Simulation summary

| crystal | symmetry | case | theory | remark | computed Eg [eV] | lab value |
|---|---|---|---|---|---|---|
| CBrN | P4/nmm | - | PBEsol+D3(BJ) | - | 4.80 | - |
| C14H20CaO2 | Fdd2 | - | HSE06 | - | 5.01 | - |
| monoclinic BaGaThN3 | No. 11 | - | HSE06 | - | 2.20 | - |
| Ra2LaAmO6 | I4/m | - | HSE06 | - | 3.28 | - |
| monoclinic Sr2TbPaP4 | No. 10 | - | r²SCAN+rVV10 | 4f levels left out | 0.49 | - |
| FeTiTaO6 | P42nm | - | HSE06 | - | 3.44 | - |
| CsInTe2 | C2/c | on the r2SCAN+rVV10 structure | G0W0 from HSE06 | - | 2.92 | CsInTe2 (I4/mcm): band gap = 2.16 eV |
| trigonal ordered Na0.5Li0.5BeP | No. 164 | - | HSE12s | - | 2.23 | - |
| monoclinic Cs2SiH4F2 | No. 12 | - | HSE06 | - | 4.45 | - |
| tetradymite-type Sb2SeTe2 | R-3m | - | sX-LDA | doubtful: the gap is so narrow that the bands may be crossed or inverted | 0.04 | band gap = 0.34 eV (296 K, optical transmission) |
| trigonal YGaIrO6 | No. 163 | - | HSE06 | - | 1.72 | - |
| rhombohedral Y2Sc2InN5 | No. 160 | - | r2SCAN | - | 0.97 | - |
| InxBi1−xN (x = 0.933) | No. 186 | chemically disordered alloy | HSE06 | - | 0.66 | - |
| tetragonal LaAg2Sn2 | No. 139 | - | PBEsol | - | 0.00 | - |
| tetragonal Ta2Ru4CoNi | No. 123 | uniaxial [001] strain of -1% | r²SCAN+rVV10 | - | 0.00 | - |
| K2CdU2Se6 | C2/m | - | HSE06 | - | 2.20 | - |
| Ba3CrS5 | P63/mcm | - | r2SCAN | - | 0.00 | - |
| monoclinic NaMn(CO3)(PO4) | No. 4 | - | HSE06 | - | 3.54 | - |
| tetragonal Mg2(SO4)S | No. 141 | - | r²SCAN+rVV10 | - | 3.57 | - |
| monoclinic CrCl3 | - | - | HSEsol | - | 3.92 | optical gap = 3.1 eV (monoclinic layered, optical transmission) |
| TiNi3 | P63/mmc | - | r2SCAN | - | 0.00 | - |
| orthorhombic BaLaAuSe2S | No. 63 | - | HSE06 | - | 2.11 | - |
| TiO2 | Pna21 | - | HISS | - | 5.77 | TiO2 (phase not stated): band gap = 3.2 eV |
| monoclinic SnNb2O5 | No. 14 | - | r²SCAN+rVV10 | - | 0.56 | - |